formula; symmetry; observed; theory; remark; result
FeRhO3; R3c; -; DFT (r2SCAN); -; "largest site-resolved magnetic moment 3.72 μB; volume magnetization μ0M 0.00 T; energetic preference for ferromagnetism over the lowest-lying alternative ordering -174 meV per magnetic atom"
Na₂Mn(SO₄)F₂; C2/c; -; DFT (r2SCAN); -; "largest site-resolved magnetic moment 4.09 μB; volume magnetization μ0M 0.00 T; energetic preference for ferromagnetism over the lowest-lying alternative ordering -4 meV per magnetic atom"
K₂CoTe₂; Ibam; -; DFT (r2SCAN); -; "largest site-resolved magnetic moment 2.28 μB; volume magnetization μ0M 0.00 T; energetic preference for ferromagnetism over the lowest-lying alternative ordering -116 meV per magnetic atom"
MnInO₃ (indium manganite); P6₃cm; ordered moment = 3.25 μB (hexagonal manganite, for Mn, 1.5 K, neutron powder diffraction); DFT (r2SCAN); -; "largest site-resolved magnetic moment 3.17 μB; energetic preference for ferromagnetism over the lowest-lying alternative ordering -72 meV per magnetic atom"
Rb₂AgFeF₆; Fm3̄m; -; r2SCAN+U; -; "largest site-resolved magnetic moment 4.06 μB; volume magnetization μ0M 0.00 T; energetic preference for ferromagnetism over the lowest-lying alternative ordering -7 meV per magnetic atom"
Na₂MnSn; P6/mmm; -; DFT (r2SCAN); -; "largest site-resolved magnetic moment 4.32 μB; volume magnetization μ0M 0.00 T; energetic preference for ferromagnetism over the lowest-lying alternative ordering -89 meV per magnetic atom"
Eu₂SiO₄ (europium orthosilicate); C2/m; "Eu2SiO4 (P21/c): ordered moment = 6.45 μB (for Eu, saturation magnetization per Eu ion); Eu2SiO4 (orthorhombic, Pnma): saturation moment per atom = 1.71 μB (powder, 0 K)"; DFT (r2SCAN); -; "largest site-resolved magnetic moment 6.71 μB; volume magnetization μ0M 1.68 T; energetic preference for ferromagnetism over the lowest-lying alternative ordering 3 meV per magnetic atom"
Ni₃Fe₃O₈; Imm2; -; r2SCAN+U; -; "largest site-resolved magnetic moment 3.94 μB; volume magnetization μ0M 0.49 T; energetic preference for ferromagnetism over the lowest-lying alternative ordering -159 meV per magnetic atom"
VCl₄ (vanadium tetrachloride); P2/c; -; r2SCAN+rVV10; the magnetic order is undecided; "largest site-resolved magnetic moment 0.93 μB; volume magnetization μ0M 0.10 T; energetic preference for ferromagnetism over the lowest-lying alternative ordering 1 meV per magnetic atom"
Bi₂MnO₆; P3̄1m; -; r2SCAN+rVV10; -; "largest site-resolved magnetic moment 2.77 μB; volume magnetization μ0M 0.00 T; absolute spin polarisation at the Fermi level 0.0 %; energetic preference for ferromagnetism over the lowest-lying alternative ordering -49 meV per magnetic atom"
ZrFe3CoP2; Amm2; -; DFT (r2SCAN); -; "largest site-resolved magnetic moment 2.58 μB; volume magnetization μ0M 1.09 T; absolute spin polarisation at the Fermi level 28 %; energetic preference for ferromagnetism over the lowest-lying alternative ordering 37 meV per magnetic atom"
CsCoO₂; Fd3̄m; CsCoO2 (Cmce): ordered moment = 2.628 μB (for Co, 300 K, neutron powder diffraction); r2SCAN+rVV10; the magnetic order is undecided; "largest site-resolved magnetic moment 2.77 μB; energetic preference for ferromagnetism over the lowest-lying alternative ordering -239 meV per magnetic atom"
RbCuCrF₆; Pnma; -; r2SCAN+rVV10; the magnetic order is undecided; "largest site-resolved magnetic moment 2.36 μB; volume magnetization μ0M 0.00 T; energetic preference for ferromagnetism over the lowest-lying alternative ordering -18 meV per magnetic atom"
LiZnMn2S4; I-4; -; DFT (r2SCAN); -; "largest site-resolved magnetic moment 4.00 μB; volume magnetization μ0M 0.64 T; absolute spin polarisation at the Fermi level 100 %; energetic preference for ferromagnetism over the lowest-lying alternative ordering 9.1 meV per magnetic atom"
antifluorite potassium hexachlororhenate; Fm3̄m; ordered moment = 2.7 μB (for Re, neutron diffraction); r2SCAN+rVV10; -; "largest site-resolved magnetic moment 1.81 μB; volume magnetization μ0M 0.00 T; energetic preference for ferromagnetism over the lowest-lying alternative ordering -18.4 meV per magnetic atom"
FeWN₂; P6₃/mmc; -; DFT (r2SCAN); -; "largest site-resolved magnetic moment 3.41 μB; volume magnetization μ0M 1.19 T; absolute spin polarisation at the Fermi level 100 %; energetic preference for ferromagnetism over the lowest-lying alternative ordering 9 meV per magnetic atom"
Rb₃Mn₂As₂F₁₃; C2/m; -; r2SCAN+U; -; "largest site-resolved magnetic moment 4.21 μB; volume magnetization μ0M 0.00 T; energetic preference for ferromagnetism over the lowest-lying alternative ordering -20 meV per magnetic atom"
CsMnF₄; P6̄2m; CsMnF4 (P4/n): ordered moment = 4 μB (for Mn, 2.2 K, neutron powder diffraction); r2SCAN+U+rVV10; -; "largest site-resolved magnetic moment 3.24 μB; volume magnetization μ0M 0.00 T; energetic preference for ferromagnetism over the lowest-lying alternative ordering -26.7 meV per magnetic atom"
orthorhombic yttrium manganite; -; "ordered moment = 3.89 μB (for Mn, 1.7 K, neutron powder diffraction); YMnO3 (hexagonal, P63cm): saturation moment per atom = 0.04 μB (in a saturating field, average per Mn over oxygen-deficient strained film on Al2O3 with coexisting ferromagnetic and antiferromagnetic regions, SQUID magnetometry)"; r2SCAN+U; -; "largest site-resolved magnetic moment 3.35 μB; volume magnetization μ0M 0.82 T; energetic preference for ferromagnetism over the lowest-lying alternative ordering 2.6 meV per magnetic atom"
MgCrV₂O₆; R3; -; DFT (r2SCAN); -; "largest site-resolved magnetic moment 2.32 μB; volume magnetization μ0M 0.00 T; energetic preference for ferromagnetism over the lowest-lying alternative ordering -14.7 meV per magnetic atom"
Eu₃S₂F₄; I4/mmm; -; DFT (PBE); -; "largest site-resolved magnetic moment 6.38 μB; volume magnetization μ0M 1.41 T; absolute spin polarisation at the Fermi level 100 %; energetic preference for ferromagnetism over the lowest-lying alternative ordering 6 meV per magnetic atom"
CrVO₅; Cc; -; r2SCAN+U; -; "largest site-resolved magnetic moment 0.79 μB; volume magnetization μ0M 0.00 T; energetic preference for ferromagnetism over the lowest-lying alternative ordering -1.3 meV per magnetic atom"
NiFeN; P4/mmm; -; DFT (r2SCAN); -; "largest site-resolved magnetic moment 2.65 μB; volume magnetization μ0M 1.15 T; absolute spin polarisation at the Fermi level 24 %"
half-Heusler MnNiAs; -; -; DFT (r2SCAN); -; "largest site-resolved magnetic moment 3.74 μB; volume magnetization μ0M 1.06 T; absolute spin polarisation at the Fermi level 81 %; energetic preference for ferromagnetism over the lowest-lying alternative ordering 189 meV per magnetic atom"
Zr₂Te₃Br; R3m; -; rev-vdW-DF2; the magnetic order is undecided; "largest site-resolved magnetic moment 0.33 μB; volume magnetization μ0M 0.04 T; absolute spin polarisation at the Fermi level 27 %; energetic preference for ferromagnetism over the lowest-lying alternative ordering 0.0 meV per magnetic atom"
K₂MnCl₆ (potassium hexachloromanganate(IV)); Fm3̄m; -; r2SCAN+U; -; "largest site-resolved magnetic moment 3.17 μB; volume magnetization μ0M 0.00 T; energetic preference for ferromagnetism over the lowest-lying alternative ordering -4 meV per magnetic atom"
CoGeO3; C2/c; ordered moment = 4.39 μB (single crystal, for Co, 3 K, single-crystal neutron diffraction); r2SCAN+rVV10; -; "largest site-resolved magnetic moment 2.56 μB; volume magnetization μ0M 0.00 T; energetic preference for ferromagnetism over the lowest-lying alternative ordering -17 meV per magnetic atom"
MnVO₅; Cm; -; r2SCAN+U; the magnetic order is undecided; "largest site-resolved magnetic moment 1.74 μB; volume magnetization μ0M 0.26 T; energetic preference for ferromagnetism over the lowest-lying alternative ordering 2 meV per magnetic atom"
HTB-FeF3; Cmcm; "FeF3 (R-3c): saturation magnetisation = 0.004 T (300 K, weak net moment of antiferromagnet); FeF3 (pyrochlore, Fd-3m): ordered moment = 3.32 μB (for Fe, neutron diffraction)"; r2SCAN+U; -; "largest site-resolved magnetic moment 4.10 μB; volume magnetization μ0M 0.00 T; energetic preference for ferromagnetism over the lowest-lying alternative ordering -109 meV per magnetic atom"
ZnGa₄TcTe₈; P4̄; -; r2SCAN+rVV10; -; "largest site-resolved magnetic moment 3.17 μB; volume magnetization μ0M 0.00 T; energetic preference for ferromagnetism over the lowest-lying alternative ordering -75 meV per magnetic atom"
Cr2GeSe4; C2/m; -; r2SCAN+rVV10; -; "largest site-resolved magnetic moment 2.95 μB; volume magnetization μ0M 0.47 T; energetic preference for ferromagnetism over the lowest-lying alternative ordering 6 meV per magnetic atom"
HgMnS₂; I4̄2d; -; r2SCAN+rVV10; -; "largest site-resolved magnetic moment 4.09 μB; volume magnetization μ0M 0.00 T; energetic preference for ferromagnetism over the lowest-lying alternative ordering -109 meV per magnetic atom"